Compound & Space group & System & Functional & Remark & Result & lab value \\
\hline
MgIn2F4 & C2/c & - & r2SCAN meta-GGA & - & C44 24.7 GPa; C55 13.8 GPa; C66 1.1 GPa; C15 -6.3 GPa; C25 -4.9 GPa; C35 -10.1 GPa & - \\
Pd2B & Pnnm & at 300 K & r2SCAN meta-GGA & metallic, and in good metals electrons carry most of the heat; the lattice part leaves out scattering by electrons, so may be too high & κel at 300 K from the Wiedemann–Franz relation 65 W m-1 K-1; a-axis phonon thermal conductivity κph 4.1 W m-1 K-1; LTC along the b-axis 4.3 W m-1 K-1; κ_lat (c axis) 5.1 W m-1 K-1 & - \\
Zr6RuAl2 & P-62m & - & r2SCAN meta-GGA & - & absorption cross section per unit volume of a small sphere in water from 400 to 700 nm 13 μm²/μm³; absorption cross section per unit volume of a small sphere in water from 700 to 1350 nm 5.4 μm²/μm³ & - \\
monolayer SnS2 on a Mo(100) electrode & - & - & r²SCAN+rVV10 with HSE06 band edges & the sheet didn't stay whole; this method failed a lab check: a barrier's change between two contacts, against spectra & n-type Schottky barrier height 0.609 eV; p-type Schottky barrier height 1.854 eV & - \\
Hf2PtP2 & P6_3/mmc & - & r2SCAN meta-GGA & - & Hf 5d contribution to N(EF) in states per eV per Hf atom 0.36; Pt 5d contribution to N(EF) in states per eV per Pt atom 0.060; P 3p contribution to N(EF) in states per eV per P atom 0.045 & - \\
CsCrH2F6 & C2/c & - & r²SCAN+U+rVV10 & - & volume magnetization μ0M 0.26 T & - \\
Sc2N & P6_3mc & (11-20) plane strained biaxially by +2.4% & OFR2 & - & volume per atom 16.5 Å³ per atom & - \\
AgSe3 & I4/mmm & - & r2SCAN meta-GGA & - & bare intraband plasma frequency ħω_p 7.88 eV; lowest principal unscreened plasma frequency 7.70 eV; first (lowest) plasmon energy 3.68 eV; above-plasmon transparency window width 0.00 eV; Q_LSP (−ε′/ε″) at 633 nm 5.4; solar-weighted absorptance of an optically thick sample 9 % & - \\
amorphous germanium-tellurium-selenium (28 at.% Ge, 48 at.% Te and 24 at.% Se) & - & - & r²SCAN+rVV10 & a learned potential made the glass & specific heat capacity in the harmonic approximation at 500 K 0.244 J/(g K); specific heat capacity in the harmonic approximation at 600 K 0.245 J/(g K) & - \\
Sr2BN2Cl & Pnma & conduction electrons & HSE06+SOC & - & thermoelectric power (TEP) at 600 K with doping of 1e+18 per cubic centimetre -472 μV K⁻¹; thermoelectric power (TEP) at 600 K with doping of 1e+19 per cubic centimetre -277 μV K⁻¹; thermoelectric power (TEP) at 600 K with doping of 1e+20 per cubic centimetre -110 μV K⁻¹ & - \\
Mg2Ge3O8 & C2/m & - & r2SCAN meta-GGA & - & E_above_hull 37 meV atom⁻¹; E_coh per atom 5.10 eV per atom; mass density 4.88 g/cm^3 & - \\
PdBe5 & F-43m & - & r2SCAN meta-GGA & - & principal EFG component Vzz at the Pd site 0.00 ×10²¹ V/m² & - \\
Ba2EuTaO6 & R-3 & - & r2SCAN meta-GGA & - & Ba-projected ⟨ωph⟩ 94 1/cm; Eu-projected ⟨ωph⟩ 150 1/cm; Ta-projected ⟨ωph⟩ 176 1/cm; O-projected ⟨ωph⟩ 355 1/cm & - \\
CsRhMo2O8 & C2/m & - & r2SCAN meta-GGA & - & electron DOS effective mass 3.4 m_0; electron effective density of states (Nc) at 300 K 1.6e+20 per cm³; energy distance from the lowest conduction band to the next 0.55 eV; hole effective mass 2.9 m_0; DOS effective mass m*_DOS (holes) 9.9 m_0; 300 K effective density of valence-band states NV 7.8e+20 per cm³ & - \\
C10H10Cl2CoN2O2 & C2/c & - & r²SCAN+rVV10 & - & principal EFG component Vzz at the N site -3.58 ×10²¹ V/m²; N-site field-gradient asymmetry parameter 0.47; magnitude of the N quadrupole coupling constant 1.77 MHz; frequency of the uppermost N NQR line 1.54 MHz; principal EFG component Vzz at the Co site -1.51 ×10²¹ V/m²; Co-site field-gradient asymmetry parameter 0.52 & - \\
3R-MoS2 & R3m & - & r²SCAN+rVV10 & - & heat capacity per unit mass at 300 K 0.392 J/(g K) & - \\
C8H10O4 & P-1 & - & r²SCAN+rVV10 & - & electron DOS effective mass 4.3 m_0; electron effective density of states (Nc) at 300 K 2.3e+20 per cm³; energy distance from the lowest conduction band to the next 0.17 eV; hole effective mass 31 m_0; DOS effective mass m*_DOS (holes) 17 m_0; 300 K effective density of valence-band states NV 1.8e+21 per cm³ & - \\
Sc6Cu5Ag & Cmmm & - & r2SCAN meta-GGA & - & shear modulus 40.5 GPa; Young modulus 106 GPa; Poisson's coefficient ν 0.31; mass density 5.51 g/cm^3; bulk modulus −V(∂P/∂V) 94.6 GPa; AU 0.30 & - \\
Ti3ZnGa2 & P4/mmm & - & r2SCAN meta-GGA & - & number of 4p electrons per gallium atom in filled states 2.5; normalized first moment of the occupied Ga 4p projected density of states about EF -3.34 eV & - \\
D022 NbAl3 & - & - & PET-OMATPES (a learned potential that was trained on r²SCAN), at its own relaxed structure and not DFT's & - & formation energy per atom -0.48 eV per atom & - \\
Pd3S & Cmcm & - & r2SCAN meta-GGA & - & thermal pressure coefficient along the a axis at 300 K 6.4 MPa/K; thermal pressure coefficient along the b axis at 300 K 5.3 MPa/K; temperature derivative of thermal pressure in the c direction at 300 K 3.3 MPa/K & - \\
CrIr3 & Pm-3m & (1 1 1) surface, terminated by CrIr3 over CrIr3 & r2SCAN meta-GGA & - & work function Φ 5.15 eV & - \\
Fr2MnI6 & Fm-3m & - & r²SCAN+U+rVV10 & - & free-carrier plasma frequency 1.42 eV; rms band velocity at the Fermi level 2.42 ×10⁵ m/s; product of resistivity and mean free path 64.9 ×10⁻¹⁶ Ω m²; transport spin polarization Pt 92 % & - \\
Ca2Pd3CuGe4 & P-4m2 & - & r2SCAN meta-GGA & - & ⟨V_Bader⟩(Ca) 13.9 Å3; ⟨V_Bader⟩(Pd) 21.7 Å3; ⟨V_Bader⟩(Cu) 15.6 Å3; ⟨V_Bader⟩(Ge) 19.1 Å3 & - \\
3R-AgAlO2 & - & - & AFQMC & - & E_coh per atom 5.186 eV per atom & - \\
Pt4GaAl3 & R3 & - & r2SCAN meta-GGA & - & principal EFG component Vzz at the Ga site -3.12 ×10²¹ V/m²; Ga-site field-gradient asymmetry parameter 0.00; magnitude of the Ga quadrupole coupling constant 12.9 MHz; frequency of the uppermost Ga NQR line 6.44 MHz; principal EFG component Vzz at the Al site -1.33 ×10²¹ V/m²; Al-site field-gradient asymmetry parameter 0.15 & - \\
Co2Si3 & P-3m1 & - & r2SCAN meta-GGA & - & C11 335 GPa; C12 146 GPa; C13 129 GPa; C33 417 GPa; C44 108 GPa; C14 -4.5 GPa & - \\
La2AgCu & P4/mmm & - & DFT-LDA & - & softest optical mode frequency at q = 0 (negative if unstable) 68.00 1/cm & - \\
Mo2CoPt2CuAl2 & P-4m2 & - & MACE-MPA-0 (machine-learned potential) & - & softest optical mode frequency at q = 0 (negative if unstable) -107.2 1/cm & - \\
Ru4NiPt3P4 & P-43m & - & DFT (PBEsol) & - & formation energy per atom -0.51 eV per atom & - \\
Cu2InBSe4 & C2 & - & r2SCAN meta-GGA & - & photon energy at which the absorption coefficient reaches 10 μm⁻¹ 1.936 eV; reflectivity R(λ = 589 nm) 36.37 %; index of refraction at 589 nm 3.796; imaginary part of the refractive index at 589 nm 0.927; index of refraction at 193 nm 2.102; imaginary part of the refractive index at 193 nm 1.887 & - \\
tetragonal ZrO2 & - & - & DFT-LDA & - & volume per atom 10.8 Å³ per atom & volume = 11.13 Å³/atom (diffraction) \\